[r²SCAN+rVV10] Mg2Zr3 in P-3m1, No. 164: density = 4.64 g/cm³, energy above competing phases = 64 meV/atom, cohesive energy = 4.26 eV/atom, states at Fermi level = 0.90 per eV per atom
[GLLB-SC] cubic dicalcium stannide in Fm-3m, No. 225: calculated band gap in GLLB-SC = 1.53 eV; vs measured: Ca2Sn (PbCl2 type, Pnma): band gap = 0.9 eV
[HSE06@PBE] BGaNP in P3m1, No. 156, +3% biaxial strain in the (0001) plane: calculated smallest direct gap = 1.144 eV
[r²SCAN] Rb3Ag3Sb2 in R-3m: net moment = 0.00 μB/atom
[r²SCAN+rVV10] MoSe8Ta2W in Imm2, No. 44: volume = 21.6 Å³/atom
[EAM (force field)] B2 CoAl in Pm-3m, +0.75% uniaxial strain along [110] (remark: without LO-TO splitting): top optical phonon = 378 cm-1
[PBE] N3UY in Pnma, No. 62: energy of formation = -1.44 eV/atom
[optB86b-vdW] P2Se3 (diphosphorus triselenide) in C2, No. 5: volume = 25.0 Å³/atom
[r²SCAN+rVV10] BrI4Nb in Pmmn, No. 59: depth of the polar well = 0.0 meV per atom, barrier to reversing the polarisation = 0.0 meV per atom
[rVV10] FeI2 in P-3m1, neutral Fe vacancy, 27-atom cell: mean outward shift of the defect site's first shell of neighbours = 0.042 Å, largest shift of a host atom = 0.186 Å
[r²SCAN+rVV10] CsAg2PS4 in I-42m: energy of formation = -0.57 eV/atom
[HSE06] Ba3MgMn2O6 in C2, No. 5: calculated least direct gap = 2.84 eV
[PBEsol] Hf3O8Sn in Immm, No. 71: longitudinal speed of sound in a polycrystal = 6.341 km/s, transverse speed of sound in a polycrystal = 3.390 km/s, elastic Debye temperature = 488.0 K
[r²SCAN] Hf3Co2IrSn3 in P-62m: net moment = 0.00 μB/atom
[G0W0 with the Bethe-Salpeter equation (from r²SCAN)] Br2Cs3I4La in P-4, No. 81: calculated optical gap by G0W0 and the Bethe-Salpeter equation = 4.78 eV, energy of the lowest direct exciton by G0W0 and the Bethe-Salpeter equation = 4.82 eV, calculated binding energy of the exciton that the optical gap counts = 1.26 eV
[r²SCAN+rVV10] Cr5O10Rb3 in Cm, No. 8: shear modulus = 37 GPa, Young's modulus = 99 GPa
[r²SCAN] O2PbZn in P4mm, No. 99: density-of-states mass of the holes = 2.94 mₑ, holes' distance to the next band at their edge = 1.18 eV, holes' least distance to the next band, among the states near their edge = 1.07 eV
[PET-MAD-S 1.6 (machine-learned potential)] Mg3ZnO4 in P4/mmm, -2.4% biaxial strain in the (001) plane: volume = 9.1 Å³/atom
[PBEsol] 211 MAX phase AlCNb2: resistivity from phonons at 300 K (in the basal plane) = 12.00 μΩ cm, resistivity from phonons at 300 K (along c) = 56.28 μΩ cm, electron-phonon coupling constant λ = 0.358, electrons' mean free path at 300 K = 8.890 nm; vs measured: resistivity = 39 μΩ cm (295 K), resistivity = 29 μΩ cm (300 K)
[PBEsol] InP (indium phosphide), at 4 GPa: volume = 24.1 Å³/atom; vs measured: InP (F-43m) at ambient pressure: volume = 25.27 Å³/atom (diffraction)
[PBE+D3] α-lithium oxide, +2.4% biaxial strain in the (111) plane: calculated smallest direct gap = 5.311 eV
[r²SCAN] Ir4Mn2Si2Y in I4/mmm, No. 139: net moment = 0.00 μB/atom
[PBEsol0] WZ gallium arsenide, -2.4% biaxial strain in the (0001) plane: calculated smallest direct gap = 1.828 eV; vs measured: unstrained GaAs (F-43m): band gap = 1.42 eV (300 K, bulk)
[PBE] Cs2Ba3I8 in R-3m: density = 3.14 g/cm³, energy above competing phases = 48 meV/atom, cohesive energy = 3.06 eV/atom
[SCAN] A15 GaNb3 in Pm-3n, No. 223, on the lattice of Nb3Sb: calculated band gap = 0.00 eV; vs measured: unstrained GaNb3 (A15, Pm-3n): band gap = 0 eV (a metal, no gap)
[r²SCAN] V2MoO6 in P42/mnm: calculated band gap = 0.00 eV
[PET-MAD-S 1.6 (machine-learned potential)] Ni3Sn2Te2 in R-3m, No. 166 (remark: without LO-TO splitting): top optical phonon = 281 cm-1
[PBEsol] AgCo in P63/mmc, No. 194: lowest optical phonon at the zone centre (negative if imaginary) = 61.37 cm⁻¹
[PBEsol] As2CrTi in P-3m1, No. 164: density = 6.38 g/cm³, states at Fermi level = 0.52 per eV per atom
[CHGNet 0.3.0 (machine-learned potential)] rock-salt TaC in Fm-3m (remark: without LO-TO splitting): top optical phonon = 235 cm-1
[r²SCAN] CSc2Tl in P-3m1, No. 164: volume = 18.6 Å³/atom
[PET-OMat-S+D3(BJ) (machine-learned potential)] alpha-quartz silica in P3121, No. 152, +0.5% biaxial strain in the (0001) plane: energy relative to the unstrained cell = 0.179 meV/atom, mean in-plane stress, positive in tension = 0.451 GPa